half-Heusler TmNiBi, calculated at 600 K | DFT-r2SCAN | cubic forces at classical thermal displacements percent of harmonic 21 | four phonon percent of heat carrying phonons scattering 12 | tunnelling percent of conductivity 2
monoclinic TiSi3O8 [C2/m, No. 12] | PET-OMAD-S (machine-learned potential) | volume 8.5 Å³/atom
trigonal Fe31Si12 [P321, No. 150] | DFT-r2SCAN | magnetisation 1.73 T | spin polarisation at Fermi level -44 %
lutetium(10-10) on top of rhombohedral barium titanate (11-20) | r2SCAN+rVV10 (remark: this method failed a lab check: work of separation) | work of separation 2.57 J/m²
monoclinic K3VO3S [P2_1/m, No. 11], S-site N (N_S) | r2SCAN with HSE06 band edges | unpaired electrons (charge +1) 2 | unpaired electrons (charge 0) 1 | unpaired electrons (charge -1) 0.00
tetragonal SrCu2O2 [I4_1/amd, No. 141], O-site N (N_O) | the study of a defect in HSE06 (with r2SCAN's lattice and size correction) | defect's acceptor level by HSE06, above the valence-band top 1.14 eV | defect's deepest level by HSE06, from the nearer band edge 1.14 eV
Ag2Au4Zn5 [P2/m] | DFT-r2SCAN | absorption of a small sphere in water (400 to 700 nm) 17 μm²/μm³ | absorption of a small sphere in water (700 to 1350 nm) 2.5 μm²/μm³
CrSi2-type NbGe2 | DFT-r2SCAN | nearest neighbours (Ge–Ge) 2.66 Å | nearest neighbours (Nb–Ge) 2.68 Å
monoclinic K3Tl3AgBr8 [C2/m, No. 12] | r2SCAN+rVV10 | calculated band gap 0.11 eV
rhombohedral YCo [R-3m, No. 166] | r2SCAN+rVV10 | log moment slope with log volume 0.62 | hydrostatic bulk modulus 61.0 GPa
rhombohedral MgNiFe4O8 [R3m, No. 160] | r2SCAN+U | magnetisation 0.94 T; vs observed: MgNiFe4O8 (alloy, Fd-3m): saturation moment per atom 0.2132 μB (nanostructure, 5 K, SQUID saturation magnetization)
CsOsIrP2 [I-4m2] | DFT-r2SCAN | plasma frequency 2.80 eV | rms Fermi velocity 5.64 ×10⁵ m/s | resistivity times mean free path 36.7 ×10⁻¹⁶ Ω m² | lowest plasma frequency 0.53 eV | highest plasma frequency 3.41 eV | resistivity times mean free path along best axis 25.0 ×10⁻¹⁶ Ω m²
triclinic CuSe2 [P1, No. 1] | r2SCAN+rVV10 | formation energy 0.00 eV/atom; vs observed: CuSe2 (Pnnm): formation enthalpy -39.31 kJ/mol (powder, 298.15 K, EMF)
monoclinic Co3Se4O10Cl2 [C2/m, No. 12] | r2SCAN+U | formation energy -1.03 eV/atom
mercuric iodide (001)/rubidium hexachlorostannate (100) heterojunction | r2SCAN+rVV10 with HSE06 band edges | valence offset (film less substrate) 0.524 eV | conduction offset (film less substrate) -1.48 eV
monoclinic Li2ThTe3 [C2/m, No. 12] | DFT-HSE06 | calculated band gap 1.85 eV
Zr3P [Pnma] | DFT-r2SCAN | bulk modulus 125 GPa
orthorhombic LiCaP [Pnma, No. 62] | DFT-r2SCAN | electron mass (along b) 0.30 m_e | electron mass (along c) 1.1 m_e | electron mass (along a) 1.4 m_e
In0.5La1.5O3 [Ia-3], random alloy | DFT-r2SCAN | mixing energy 64.8 meV/atom | interaction parameter 0.864 eV per shared site | density 6.12 g/cm³ | volume above Vegard's law 0.3 %
rhombohedral MgZrO3 [R-3, No. 148] | DFT-r2SCAN | electron self-trapping energy 0.72 eV | depth of the self-trapped electron's level 1.99 eV | self-trapping energy of an electron on a metal or metalloid 0.72 eV
monoclinic TlYIn2Cl6 [P2_1/c, No. 14] | r2SCAN+rVV10 | mean Bader basin volume (Tl) 32.0 Å³ | mean Bader basin volume (Y) 13.8 Å³ | mean Bader basin volume (In) 30.0 Å³ | mean Bader basin volume (Cl) 32.3 Å³
rhombohedral Pt [R-3m, No. 166], +2% (0001) biaxial strain | DFT-r2SCAN | lattice constant a 2.803 Å | lattice constant c 20.60 Å | density 20.81 g/cm³ | mean distance to the nearest neighbour 2.793 Å | shortest distance from Pt to its first shell of neighbours 2.793 Å | longest distance from Pt to its first shell of neighbours 2.823 Å; vs observed: unstrained Pt (Fm-3m): density 21.45 g/cm³ (pure)
orthorhombic ScSbS3 [Pnma, No. 62], (001)-oriented surface | RPBE | adsorption energy of H by RPBE 1.04 eV
tetragonal Ti3Nb2Rh2 [I4/mmm, No. 139] | DFT-r2SCAN | elastic constant (C11) 247 GPa | elastic constant (C12) 175 GPa | elastic constant (C13) 122 GPa | elastic constant (C33) 283 GPa | elastic constant (C44) 59.1 GPa | elastic constant (C66) 56.5 GPa
orthorhombic V3SiC [Pnma, No. 62], (102)-oriented surface, Si-terminated, with V beneath | DFT-r2SCAN | surface energy 2.85 J/m2
cubic Y3S3Cl [Pm-3m, No. 221] | r2SCAN, for the best-conducting or the mean polarisation | energy of the lowest plasmon for the best-conducting or the mean polarisation 1.92 eV
Sr3In2Ga2 [C2/m] | DFT-r2SCAN | electrons per atom (filled shells, Ga 4p) 2.7 | band centre from the Fermi level (filled shells, Ga 4p) -2.13 eV
monoclinic Li2Nb4O11 [C2/m, No. 12] | r2SCAN+rVV10 | energy above hull 111 meV/atom | cohesive energy 6.40 eV/atom | density 4.19 g/cm³
monoclinic Na3Ca2TaS6 [C2/m, No. 12] | r2SCAN+SOC | valence spin splitting 0.00 meV | valence spin splitting coefficient α 0.00 eV Å | conduction spin splitting 0.00 meV | conduction spin splitting coefficient α 0.00 eV Å
M-YTaO4 [C2/c], Y vacancy | r2SCAN with HSE06 band edges | unpaired electrons (charge -2) 1 | unpaired electrons (charge -3) 0.00
MgCdSSe [P3m1] | GW (G0W0 from PBE) | calculated smallest direct gap 2.886 eV
tetragonal SiO2 [I4_1/amd, No. 141] | optB88-vdW | volume 8.8 Å³/atom; vs observed: SiO2 (P3221): volume 12.56 Å³/atom (298 K, diffraction)